DFT results

Within r²SCAN+rVV10 shifted to the HSE06 gap, SnAuTlS$_{3}$ (P2$_{1}$/m, monoclinic) is found to have a long-wavelength refractive index of 2.87, an ε$_{inf}$ of 8.23, a real part of the complex refractive index at 589 nm of 3.44, a long-wavelength birefringence of 0.159, a birefringence (λ = 589 nm) of 0.391 and a photon energy at which the direct absorption coefficient reaches 1 μm⁻¹ of 1.93 eV.
AgZnCuY$_{3}$ (I4/mmm, tetragonal) was studied in r2SCAN (remark: doubtful: the k-mesh, or the interpolation on it, may be too coarse), where its energy of mixing ΔE$_{mix}$ (reference states: Y$_{3}$CuZn$_{2}$ and Y$_{3}$CuAg$_{2}$, both in space group P4/mmm) equals 7.345 meV atom⁻¹.
Within r²SCAN-L, millerite (nickel sulphide) is found to have an atomic volume of 14 Å³/atom. Measurements on it find a volume of 13.96 Å³/atom (diffraction).
Within HSE06, the complex formed by a vacancy on the C sublattice and a H interstitial (V$_\text{C}$–H$_\text{i}$) in 3C-carborundum (remark: the atom fills the vacancy) is found to have a metastable E(+3/+2) - E$_{VBM}$ of 0.99 eV and a metastable E$_{CBM}$ - E(+3/+2) of 1.23 eV.
A vacancy of Ga next to interstitial H in zinc-blende GaAs (F-43m) was studied in HSE06 (remark: v_Ga–H_i can rearrange into a lower defect; shallow levels aren't counted), where its highest stable charge state q$_{max}$ equals 0 e and its lowest charge at which the defect is stable equals -2 e.
Within N12, a Mn-on-Cu substitution (Mn$_\text{Cu}$) in Cu$_{2}$MgBa (P6$_{3}$/mmc, hexagonal) (1 in 16) is found to have an electronic DOS in a window of about ±0.4 eV centered on the Fermi energy of 0.607 states/eV per atom, a spin polarization ratio near the Fermi energy of -13.63 % and a maximum local spin moment of 3.467 μ_B.
Within r2SCAN, CoHfGe$_{2}$ (P4/nmm, tetragonal) is found to have a g(E$_{F}$) of 0.40 per eV per atom.
Within r²SCAN+rVV10, GaCsSe$_{2}$-mC64 is found to have an electron effective mass m$_{n}$* (density of states) of 0.27 m0, a conduction band effective density of states N$_{c}$ at room temperature of 3.5e+18 cm⁻³, a spacing of the two lowest CBs of 0.30 eV, a hole mass of 1.4 m0, a hole density-of-states effective mass of 3.0 m0 and an effective density of states in the valence band at room temperature of 1.3e+20 cm⁻³.
NbTaBa$_{2}$O$_{6}$ (Fm$\bar{3}$m, cubic) was studied in r2SCAN, where its wavelength at the reflectance minimum equals 540 nm and its reflectance R(λ$_{dip}$) equals 2 %.
Within HSE06, Mg$_{3}$Cd$_{2}$S$_{2}$Te$_{3}$ (R3m, rhombohedral) is found to have a lowest ω$_{opt}$(Γ) (< 0 if imaginary) of 24.73 cm-1.
P4/mmm Sr$_{2}$Nb$_{5}$O$_{9}$ (001) on top of P4$_{2}$/mnm MgF$_{2}$ (100) was studied in r²SCAN+rVV10 (remark: this method failed a lab check: work of separation), where its work of interfacial separation equals 0.64 J/m2.
orthorhombic magnesium silicon nitride (Pna2$_{1}$, orthorhombic) was studied in r²SCAN shifted to the HSE06 gap, where its refractive index at 589 nm for light polarized along a equals 2.00, its RI at 589 nm (along b) equals 1.99 and its refractive index along the c axis at 589 nm equals 2.01.
sodium tetrathiotantalate (I$\bar{4}$2m, tetragonal) was studied in r²SCAN+D3(BJ)-ATM, where its average electron effective mass equals 1.12 m0.
The (210) surface of PMW (Fm$\bar{3}$m, cubic) (terminated by a half layer of Pb$_{2}$O$_{2}$ over MgWO$_{4}$) was studied in r2SCAN, where its E$_{surf}$ equals 0.8 J/m2.
Within r2SCAN, EuLiAsS$_{3}$ (P2$_{1}$/c, monoclinic) is found to have an on-site magnetic moment m_Eu of 6.79 μ_B.
Within r²SCAN+U, Fe2P2O7 (C2/m) is found to have a paramagnetic Curie temperature θ$_{p}$ of -8.9 K.
The (11$\bar{2}$0) surface of MnCaSr$_{3}$O$_{6}$ (R$\bar{3}$c, rhombohedral) (terminated by 2 Sr over 2 O, from the bulk band edges) was studied in HSE06, where its valence band maximum below the vacuum level equals 4.5 eV.
TiCa$_{3}$O$_{5}$ (R$\bar{3}$m, rhombohedral) was studied in r2SCAN, where its ρ$_{calc}$ equals 3.36 g/cm³, its decomposition energy (negative if stable) equals 46 meV atom⁻¹ and its cohesion energy equals 6.10 eV atom⁻¹.
Within r2SCAN, the (111) surface of C15 CaPd2 (Fd-3m) (ending in half a plane of Pd over Ca) is found to have a shift of the outer Pd atoms toward the vacuum, relative to the slab midplane of -0.04 Å.
Pu$_{3}$ScRb$_{2}$O$_{12}$ (C2/m, monoclinic) was studied in r²SCAN+U, where its magnetic moment equals 0.0 μB/atom.
A randomly substituted solid solution of (Ga$_{0.875}$Sc$_{0.125}$)$_{2}$O$_{3}$ (C2/m, monoclinic) was studied in r2SCAN, where its enthalpy of mixing equals 22.3 meV atom⁻¹, its regular-solution coefficient of the mixing energy equals 0.510 eV per shared site, its ρ$_{calc}$ equals 5.58 g/cm³ and its V/V$_{Vegard}$ − 1 equals 0.9 %.
Within HSE06, the (11$\bar{2}$0) surface of HfSrP$_{2}$ (R3m, rhombohedral) (7.6 Å film) is found to have a theoretical direct gap E$_{g}$,dir of 0.983 eV.
Ga$_{2}$Ti$_{6}$C (P4/mmm, tetragonal) (plane: (1 1 2), along: 1 -1 0) was studied in r2SCAN, where its ideal shear strength equals 17.02 GPa and its shear strain corresponding to the ideal shear strength equals 32 %.
Within r²SCAN+rVV10 with HSE06 band edges, a F-on-Te substitution (F$_\text{Te}$) in CdMgTe$_{2}$ (Cm, monoclinic) (site 2a at 0.07 0 0.69, in the growth that favours it most) is found to have a formation energy at the VBM for charge state +1 of 0.52 eV, a formation energy at the VBM for charge state -1 of 3.62 eV, a formation energy at the VBM for charge state -2 of 6.25 eV and a formation energy at the VBM for charge state -3 of 9.14 eV.